DFT results

formula & space group & method & result & measured \\
\hline
CaNd$_2$Ga$_2$O$_7$ & Cmc2$_1$ & r2SCAN & modulus of rigidity (G) 73.7 GPa; Young's modulus of elasticity 193 GPa & - \\
Hf$_5$Sn$_3$B & P6$_3$/mcm & r2SCAN & modulus of rigidity (G) 84 GPa; Young's modulus of elasticity 207 GPa & - \\
MgCoSn$_4$ & I4/mcm & r2SCAN & modulus of rigidity (G) 27.1 GPa; Young's modulus of elasticity 71.3 GPa; Poisson's ratio ν 0.32; calculated density 7.11 g/cc; bulk modulus 64.3 GPa; universal elastic anisotropy (A$_U$) 0.67 & - \\
CaAg$_4$P$_2$ & Cmmm & r2SCAN & modulus of rigidity (G) 28.6 GPa; Young's modulus of elasticity 77.3 GPa; Poisson's ratio ν 0.35; calculated density 6.89 g/cc; bulk modulus 86.5 GPa; universal elastic anisotropy (A$_U$) 0.15 & - \\
BaYAgSeS2 & P21/m & r2SCAN & modulus of rigidity (G) 27 GPa; Young's modulus of elasticity 68 GPa & - \\
MgCr2Ge4O12 & C2 & r2SCAN+U & modulus of rigidity (G) 53.1 GPa; Young's modulus of elasticity 139 GPa; Poisson's ratio ν 0.31; calculated density 4.53 g/cc; bulk modulus 116 GPa; universal elastic anisotropy (A$_U$) 2.2 & - \\
Ba$_3$SrZn$_2$ & P4mm & r2SCAN+rVV10 & modulus of rigidity (G) 10.5 GPa; Young's modulus of elasticity 26.0 GPa; Poisson's ratio ν 0.23; calculated density 4.25 g/cc; bulk modulus 16.0 GPa; universal elastic anisotropy (A$_U$) 0.29 & - \\
anti-Ruddlesden-Popper Ca$_4$P$_2$O & - & r2SCAN+rVV10 & modulus of rigidity (G) 50 GPa; Young's modulus of elasticity 120 GPa & - \\
MnFeCo$_2$ & Fm$\bar{3}$m & r2SCAN & modulus of rigidity (G) 123 GPa; Young's modulus of elasticity 306 GPa & - \\
La$_2$Ni$_3$Zn & Fmmm & r2SCAN & modulus of rigidity (G) 11.2 GPa; Young's modulus of elasticity 32.2 GPa; Poisson's ratio ν 0.43; calculated density 7.19 g/cc; bulk modulus 79.6 GPa; universal elastic anisotropy (A$_U$) 1.5 & - \\
Mn$_2$FeAlO$_6$ & R3 & r2SCAN+U & modulus of rigidity (G) 92 GPa; Young's modulus of elasticity 240 GPa & - \\
Mg4Ag2Au & R-3m & r2SCAN & modulus of rigidity (G) 31.8 GPa; Young's modulus of elasticity 81.3 GPa; Poisson's ratio ν 0.28; calculated density 6.17 g/cc; bulk modulus 60.5 GPa; universal elastic anisotropy (A$_U$) 0.15 & - \\
MnSn$_2$I$_6$ & P$\bar{3}$1m & r2SCAN+U+rVV10 & modulus of rigidity (G) 7.7 GPa; Young's modulus of elasticity 19.9 GPa; Poisson's ratio ν 0.29; calculated density 5.01 g/cc; bulk modulus 15.0 GPa; universal elastic anisotropy (A$_U$) 1.5 & - \\
Ti3RuTe6 & R-3 & r2SCAN & modulus of rigidity (G) 42.4 GPa; Young's modulus of elasticity 101 GPa; Poisson's ratio ν 0.20; calculated density 6.86 g/cc; bulk modulus 55.3 GPa; universal elastic anisotropy (A$_U$) 0.54 & - \\
Ag$_2$In$_2$TeSe$_3$ & C2 & r2SCAN+rVV10 & modulus of rigidity (G) 12.6 GPa; Young's modulus of elasticity 35.0 GPa; Poisson's ratio ν 0.39; calculated density 5.80 g/cc; bulk modulus 50.8 GPa; universal elastic anisotropy (A$_U$) 1.1 & - \\
Cu2GaCrO4 & P-3m1 & r2SCAN+U & modulus of rigidity (G) 63.6 GPa; Young's modulus of elasticity 170 GPa; Poisson's ratio ν 0.34; calculated density 5.96 g/cc; bulk modulus 163 GPa; universal elastic anisotropy (A$_U$) 2.2 & - \\
Ca2InN2 & C2/m & r2SCAN & modulus of rigidity (G) 47.0 GPa; Young's modulus of elasticity 116 GPa; Poisson's ratio ν 0.24; calculated density 4.26 g/cc; bulk modulus 69.1 GPa; universal elastic anisotropy (A$_U$) 0.59 & - \\
Mg$_3$Zr$_2$In$_3$ & Pmmm & r2SCAN & modulus of rigidity (G) 53.8 GPa; Young's modulus of elasticity 130 GPa; Poisson's ratio ν 0.21; calculated density 5.82 g/cc; bulk modulus 75.5 GPa; universal elastic anisotropy (A$_U$) 0.11 & - \\
Sr$_2$Rh$_2$Sb & C2/c & r2SCAN & modulus of rigidity (G) 30.8 GPa; Young's modulus of elasticity 80.4 GPa; Poisson's ratio ν 0.31; calculated density 6.88 g/cc; bulk modulus 68.1 GPa; universal elastic anisotropy (A$_U$) 0.31 & - \\
zabuyelite (Li$_2$CO$_3$) & - & r2SCAN & modulus of rigidity (G) 27.1 GPa; Young's modulus of elasticity 70.6 GPa; Poisson's ratio ν 0.30; calculated density 2.12 g/cc; bulk modulus 50.3 GPa; universal elastic anisotropy (A$_U$) 4.2 & density = 2.11 g/cm³ (273 K), bulk modulus = 31.5 GPa (powder, high-pressure neutron diffraction) \\
InAl11O17 & P63/mmc & r2SCAN & modulus of rigidity (G) 84 GPa; Young's modulus of elasticity 217 GPa & - \\
ilmenite-type CuVO$_3$ & R$\bar{3}$ & r2SCAN+U & modulus of rigidity (G) 37 GPa; Young's modulus of elasticity 104 GPa & - \\
V$_4$CN & C2/m & r2SCAN & modulus of rigidity (G) 135 GPa; Young's modulus of elasticity 342 GPa & - \\
BaGaSb$_3$ & Cc & r2SCAN+rVV10 & modulus of rigidity (G) 11.4 GPa; Young's modulus of elasticity 30.5 GPa; Poisson's ratio ν 0.34; calculated density 5.60 g/cc; bulk modulus 31.6 GPa; universal elastic anisotropy (A$_U$) 2.8 & - \\